Compound; Symmetry; System; Functional; Remark; Result; experimental value
BrCl (bromine chloride); C2/m, no. 12; -; hybrid DFT (HSE06); -; calculated smallest direct band-gap energy E_g,dir 1.53 eV; -
layered LiTiO2; R-3m; -; DFT (r2SCAN); -; "average interband ε_2 from 800 to 2500 nm 3.4; mean absorption cross section per unit volume of a small sphere in water at wavelengths from 700 to 1350 nm 31.8 μm² per μm³; mean absorption cross section per unit volume of a small sphere in water at wavelengths from 400 to 700 nm 5.0 μm² per μm³"; -
Cu3Au-type PdCu3; -; (001) in-plane biaxial strain of +1.6%, no out-of-plane cell relaxation; DFT (PBEsol); -; "mean distance to the closest neighbouring atom 2.604 Å; shortest Cu–X distance (X in the first shell) 2.604 Å; longest Cu–neighbour distance in the first coordination sphere 2.625 Å"; -
YBeBr; P-3m1; -; r2SCAN+rVV10; -; average volume per atom 23.1 Å3/atom; -
HgCo2O4; Fd-3m, no. 227; -; DFT (r2SCAN); -; calculated band gap 1.31 eV; -
Ca2ScInSe5; P-3m1; -; DFT (r2SCAN); -; "mass per unit volume 4.29 g cm⁻³; energy above the convex hull of competing phases 50 meV atom⁻¹; cohesive energy E_c 4.30 eV per atom"; -
Zr2Ga; P63/mmc, no. 194; -; DFT (PBEsol); -; ΔH_f -0.49 eV per atom; Zr2Ga (I4/mcm): formation enthalpy = -160.2 kJ/mol (powder, high-temperature direct synthesis calorimetry)
antifluorite sodium selenide; -; external pressure of 0.5 GPa; DFT (PBE); -; calculated band gap 2.18 eV; -
RaSn(BO3)2; R-3, no. 148; -; r2SCAN+rVV10; -; "mass per unit volume 5.82 g cm⁻³; energy above the convex hull of competing phases -21 meV atom⁻¹; cohesive energy E_c 6.11 eV per atom"; -
V4Mo2O13; C2/m, no. 12; -; DFT (r2SCAN); -; "largest atomic magnetic moment 0.76 μ_B; spontaneous magnetization 0.30 T; abs(P(E_F)) 66 %; energetic preference for ferromagnetism over the lowest-lying alternative ordering 7 meV per magnetic atom"; -
Al4P3As; P-4m2, no. 115; -; DFT (LDA); -; hole eff. mass (directional harmonic avg.) 0.322 m0; -
Pb3(CN2)S2; Cmc21, no. 36; -; r2SCAN+rVV10; without LO-TO splitting; maximum zone-center phonon frequency (no LO-TO splitting) 2015 cm-1; -
Os9Ir; R3m, no. 160; -; DFT (r2SCAN); -; "shear modulus 273 GPa; Young's modulus 673 GPa"; -
half-Heusler lithium zinc arsenide; F-43m, no. 216; -; DFT (r2SCAN); -; average volume per atom 17.2 Å3/atom; -
Na5Cu2Ni3O10; C2/m, no. 12; -; r2SCAN+U; the magnetic order is undecided; magnetic moment 0.05 μB per atom; -
YNi2B2C (yttrium nickel borocarbide); I4/mmm, no. 139; (001) biaxial strain, ε = -2%; MACE-MPA-0 (machine-learned potential); -; "E_strained − E_unstrained 8.969 meV atom⁻¹; average in-plane normal stress (+ tensile, − compressive) -6.910 GPa"; -
LaYO3 (lanthanum yttrium oxide); P3m1, no. 156; -; GW (G0W0 from PBEsol); -; calculated E_g (direct) 6.233 eV; -
Hf2CoRhAs2; R3m, no. 160; -; DFT (r2SCAN); -; "mass per unit volume 10.74 g cm⁻³; cohesive energy E_c 5.70 eV per atom"; -
CoCu2Be2; P4/mmm; -; DFT (r2SCAN); -; magnetic moment 0.00 μB per atom; -
Os4Be2Si3; Amm2, no. 38; -; DFT (r2SCAN); -; ΔH_f -0.36 eV per atom; -
Ca3Cu2O4Br2; I4/mmm, no. 139; -; r2SCAN+rVV10; -; "mass per unit volume 4.54 g cm⁻³; energy above the convex hull of competing phases -4 meV atom⁻¹; cohesive energy E_c 4.81 eV per atom"; -
α-Ca2SiO3(OH)2; -; -; DFT (r2SCAN); -; calculated smallest direct band-gap energy E_g,dir 5.42 eV; -
TiN (titanium mononitride); -; compare: elements; DFT (PBE); -; "DFT-PBE atomic volume 9.57 Å3/atom; PBE formation energy -1.714 eV per atom"; volume = 9.51 Å³/atom (diffraction), formation enthalpy = -336.07 kJ/mol (298 K)
NiTa3S6; Cm, no. 8; double counting: fixed, kelvin: 600; PBEsol+DMFT at 600 K with a fixed double counting, paramagnetic; -; "E_g (DMFT, paramagnetic) 0.0 eV; DMFT mass enhancement 1.7; linear specific-heat coefficient γ (DMFT, per f.u.) 33.5 mJ/(mol K²); largest PM-state long-lived site magnetic moment along one axis calculated with DMFT 0.8 μ_B; max. local √⟨m_z²⟩ (DMFT) 1.10 μ_B"; NiTa3S6 (P6322): band gap = 0 eV (metallic, no gap)
PtSiS; Pc, no. 7; -; DFT (r2SCAN); -; calculated band gap 1.17 eV; -
rock-salt NaBr; Fm-3m; -0.5% biaxial strain in the (110) plane; SCAN; -; average electron effective mass 0.33 m0; -
Heusler MgNi2In; -; -; DFT (PBEsol); -; "mass per unit volume 7.511 g cm⁻³; mean distance to the closest neighbouring atom 2.641 Å; a 6.099 Å; average nearest-neighbor distance at the 8-coordinate In site 2.641 Å"; a = 6.167 Å (Cu2MnAl type)
KVCl3; P-1; transition: Néel; r2SCAN+rVV10 fit to orders; -; Curie–Weiss temperature Θ_CW from exchange parameters fitted to magnetic orderings -769 K; -
SrGaGeH; P3m1, no. 156; (0001) biaxial strain, ε = +3%; vdW-DF-C09; -; average volume per atom 19.7 Å3/atom; -
K2TiS3; C2/c, no. 15; -; r2SCAN+rVV10; -; "mass per unit volume 2.37 g cm⁻³; energy above the convex hull of competing phases -37 meV atom⁻¹; cohesive energy E_c 4.27 eV per atom"; -
NaCl-type strontium sulphide; -; sheared by +4.5% between the [001] and [110] axes; PBE+SOC; -; hole eff. mass (directional harmonic avg.) 0.553 m0; -
Hg4CdO5; Imm2, no. 44; -; DD-r2SCANH with spin-orbit coupling; -; calculated band gap 2.27 eV; -